When FeMo3S4 (P-1) is measured, the volume is 16.79 Å³/atom (diffraction). We ran r2SCAN meta-GGA on FeMo3S4 (P-1, triclinic) and found that its mean atomic volume is 17 Å^3/atom.

When LiHg2TlSe4 (I-42m, tetragonal) is calculated with DFT-LDA, the mean atomic volume is 27 Å^3/atom.

In the lab, Cu2CdGeS4 (Pmn21) shows a volume of 19.85 Å³/atom (diffraction). We ran GGA-PBEsol on wurtzite-stannite Cu2CdGeS4 (Pmn21, orthorhombic) and found that its mean atomic volume is 19 Å^3/atom.

We ran r2SCAN meta-GGA on FeRuSb4 (P2/m, monoclinic) and found that its mean atomic volume is 21 Å^3/atom.

We ran r2SCAN meta-GGA on VMnIrRh (Pmmm, orthorhombic) (under biaxial strain of +3% in the (001) plane) (remark: doubtful) and found that its mean atomic volume is 14 Å^3/atom.

When SrAuSe2 (C2/m, monoclinic) is calculated with DFT-LDA (remark: doubtful: the cells may differ in a second way, such as a distortion that only some of them made, so their differences needn't come from the stated change), the mean atomic volume is 24 Å^3/atom.

When Fe3Ir8 (C2/m, monoclinic) is calculated with r2SCAN meta-GGA, the mean atomic volume is 14 Å^3/atom.

When Sr2PdIn3 (Cm, monoclinic) is calculated with HSE06 hybrid DFT, the mean atomic volume is 28 Å^3/atom.

We ran optB86b-vdW on Na2YInO4 (P2/m, monoclinic) and found that its mean atomic volume is 13 Å^3/atom.

We ran GGA-PBEsol on AgTlO2 (R-3m, rhombohedral) (under biaxial strain of +1.2% in the (11-20) plane) and found that its mean atomic volume is 16 Å^3/atom.

When Ag9Au (P4/m, tetragonal) is calculated with GFN1-xTB (tight binding), the mean atomic volume is 19 Å^3/atom.

In the lab, Ni3Se4 (C2/m) shows a volume of 16.79 Å³/atom (diffraction). We ran r2SCAN+rVV10 on Ni3Se4 (R-3m, rhombohedral) and found that its mean atomic volume is 17 Å^3/atom.

We ran GGA-PBEsol on MoN2 (P63/mmc) (at 20 GPa) and found that its mean atomic volume is 9 Å^3/atom.

When Sr2CaO3 (Fddd) is calculated with r2SCAN meta-GGA, the mean atomic volume is 16 Å^3/atom.

When ZrRuBr6 (P31m, trigonal) is calculated with vdW-DF2, the mean atomic volume is 30 Å^3/atom.

Experimentally, Cu (Fm-3m) has a volume of 11.60 Å³/atom (diffraction). We ran GGA-PBEsol on 9R Cu and found that its mean atomic volume is 11 Å^3/atom.